Compound & Space group & Case & Functional & Remark & Result & observed \\
\hline
alpha-N & Pa-3 & at 8 GPa & r2SCAN+D3(BJ) & - & volume 12.9 A^3/atom & - \\
C12H10Cl2HgN2O4 & #2 & at 0.5 GPa & r2SCAN+D3(BJ) & - & d_max from N to its first coordination shell 1.337 Å; ΔV/V0 -2.990 % & - \\
AgSnSeF & #129 & recoil-free γ-ray resonance absorption by tin-119 & DFT-r2SCAN & - & Sn isomer shift δ (vs. CaSnO3 or SnO2) 4.24 mm/s; QS(Sn) -0.46 mm/s; tin electric field gradient (Vzz) 5.51 ×10²¹ V/m²; EFG asymmetry (Sn) 0.00 & - \\
BaSrFe2S6 & #225 & - & DFT-r2SCAN & doubtful & minimum optical phonon frequency ω_min at the Γ point (imaginary modes negative) -110.3 cm-1 & - \\
AgZn2InTe4 & I-42m & - & DFT-r2SCAN & - & theoretical Eg (direct) 1.03 eV & - \\
Mg2SiO4 & I-42d & - & DFT-r2SCAN & - & volume 11.1 A^3/atom & Mg2SiO4 (Pnma): volume 10.31 Å³/atom (77 K, diffraction) \\
Pd3B & P6322 & - & DFT-r2SCAN & - & Pd–B nearest-neighbor distance 2.09 Å & - \\
beta-Si3N4 & - & P_{Si}-Ti_{Si} complex & DFT-r2SCAN & - & transition level ε(+1/0) measured from the VBM 2.45 eV; transition level ε(0/-2) measured from the VBM 3.72 eV & - \\